Al4GaAu3La2 in C222; DFT (r2SCAN); lattice constant a: 6.246 Å; lattice constant b: 6.268 Å; lattice constant c: 10.55 Å
Cu2BaAs2 in P4/nmm; DFT (r2SCAN); lattice constant a: 4.436 Å; lattice constant c: 10.12 Å; density: 6.914 g/cm³; mean distance to the nearest neighbour: 2.695 Å; shortest distance from Cu to its first shell of neighbours: 2.514 Å; longest distance from Cu to its first shell of neighbours: 2.592 Å
half-Heusler titanium cobalt antimonide; BEEF-vdW; lattice constant a: 5.907 Å [experimental value: a = 5.883 Å (C1b half-Heusler, X-ray powder diffraction)]
MoN in P31c, Pt substituting for Mo (site 1 of 2), 1 in 24; DFT (r2SCAN); lattice constant a: 5.753 Å; lattice constant c: 5.654 Å; change in volume per atom: 0.869 %